Laboratory data

Task: give the experimental result for EuC2N2O2 (R3c, hexagonal axes, Z = 18, 293 K, diffraction).
Answer: unit cell volume 1530 Å³, or 12.14 Å³ per atom

Task: give the experimental result for Ta5Si3 (Mn5Si3 type, P63/mcm, 16 atoms per cell).
Answer: unit cell volume 251.3 Å³, or 15.70 Å³ per atom

Q: What unit cell volume has been measured for InAs (F-43m, 8 atoms per cell, 300 K)?
A: 222.2 Å³, or 27.78 Å³ per atom.

Task: give the experimental result for AlPO4 (P3221, Z = 3).
Answer: unit cell volume 231.3 Å³, or 12.85 Å³ per atom

Q: What unit cell volume has been measured for Zn4B6SO12 (I-43m, 46 atoms per cell, 20 K, diffraction)?
A: 445 Å³, or 9.67 Å³ per atom.

Task: give the experimental result for KCoF3 (E2_1 (perovskite type), Pm-3m, Z = 1).
Answer: unit cell volume 67.92 Å³, or 13.58 Å³ per atom

Task: give the experimental result for La2TiZnO6 (P21/c, 20 atoms per cell, diffraction).
Answer: unit cell volume 246.6 Å³, or 12.33 Å³ per atom

Task: give the experimental result for CaPH3O4 (P21/c, 36 atoms per cell, diffraction).
Answer: unit cell volume 387.8 Å³, or 10.77 Å³ per atom

Q: What unit cell volume has been measured for Sr2IrO4 (tetragonal layered perovskite, I41/acd, 56 atoms per cell, 4 K, diffraction)?
A: 776.8 Å³, or 13.87 Å³ per atom.

Task: give the experimental result for Sm3Rh2 (R-3, hexagonal axes, Z = 9, diffraction).
Answer: unit cell volume 1084 Å³, or 24.08 Å³ per atom

Task: give the experimental result for AgGaS2 (I-42d, 16 atoms per cell, single crystal).
Answer: unit cell volume 338.3 Å³, or 21.14 Å³ per atom

Q: What unit cell volume has been measured for UMoO5 (Pcca, Z = 4, 293 K, diffraction)?
A: 386.4 Å³, or 13.80 Å³ per atom.

Task: give the experimental result for H3C5I2N (Fmm2, Z = 4, 148 K, diffraction).
Answer: unit cell volume 717.1 Å³, or 16.30 Å³ per atom

Q: What unit cell volume has been measured for Sc (α, hcp, P63/mmc, 2 atoms per cell)?
A: 50 Å³, or 25.00 Å³ per atom.

Task: give the experimental result for CaWO4 (scheelite, I41/a, Z = 4).
Answer: unit cell volume 314.3 Å³, or 13.09 Å³ per atom

Task: give the experimental result for Pr4In21Pd10 (C2/m, Z = 2, diffraction).
Answer: unit cell volume 1465 Å³, or 20.92 Å³ per atom

Q: What unit cell volume has been measured for Cs3Fe2Cl9 (P63/mmc, 28 atoms per cell, diffraction)?
A: 806 Å³, or 28.79 Å³ per atom.

Task: give the experimental result for K2Mo15S19 (R-3c, hexagonal axes, Z = 6, 293 K, diffraction).
Answer: unit cell volume 4292 Å³, or 19.87 Å³ per atom

Task: give the experimental result for Ba2Co9O14 (R-3m, hexagonal axes, Z = 3, 296 K, diffraction).
Answer: unit cell volume 812.2 Å³, or 10.83 Å³ per atom

Q: What unit cell volume has been measured for BP (zincblende, F-43m, Z = 4, 298 K)?
A: 93.45 Å³, or 11.68 Å³ per atom.

Task: give the experimental result for GdPt3 (Pm-3m, Z = 1, diffraction).
Answer: unit cell volume 68.47 Å³, or 17.12 Å³ per atom

Task: give the experimental result for NaNO3 (R-3c, hexagonal axes, 30 atoms per cell, 120 K, neutron diffraction).
Answer: unit cell volume 368.8 Å³, or 12.29 Å³ per atom

Q: What unit cell volume has been measured for Cs2AgFeCl6 (Fm-3m, 40 atoms per cell, 295 K, powder X-ray diffraction)?
A: 1083 Å³, or 27.08 Å³ per atom.

Task: give the experimental result for LiInCr4S8 (A-site ordered cubic spinel, F-43m, 56 atoms per cell, 300 K, synchrotron powder XRD).
Answer: unit cell volume 1040 Å³, or 18.57 Å³ per atom

Q: What unit cell volume has been measured for ThIr5 (CaZn5 type, P6/mmm, Z = 1)?
A: 104.9 Å³, or 17.48 Å³ per atom.

Task: give the experimental result for MnAl (P4/mmm, 2 atoms per cell, powder, synchrotron X-ray diffraction).
Answer: unit cell volume 27.74 Å³, or 13.87 Å³ per atom

Q: What unit cell volume has been measured for Li8La7Ge10 (Cmmm, 50 atoms per cell, 200 K, diffraction)?
A: 1072 Å³, or 21.44 Å³ per atom.

Task: give the experimental result for Cs2SeCl6 (K2PtCl6 type (J1_1), Fm-3m, Z = 4).
Answer: unit cell volume 1086 Å³, or 30.18 Å³ per atom

Task: give the experimental result for Cs2NaYbBr6 (elpasolite (cubic K2NaAlF6 type), Fm-3m, Z = 4, powder X-ray diffraction).
Answer: unit cell volume 1422 Å³, or 35.55 Å³ per atom

Task: give the experimental result for PrNiO3 (rhombohedral perovskite, R-3c, hexagonal axes, Z = 6, 873 K, powder diffraction).
Answer: unit cell volume 339.2 Å³, or 11.31 Å³ per atom

Task: give the experimental result for H15C6NO2 (P-1, 48 atoms per cell, diffraction).
Answer: unit cell volume 422.9 Å³, or 8.81 Å³ per atom

Task: give the experimental result for C16H18CuO10 (P-1, Z = 1, 293 K, diffraction).
Answer: unit cell volume 441.8 Å³, or 9.82 Å³ per atom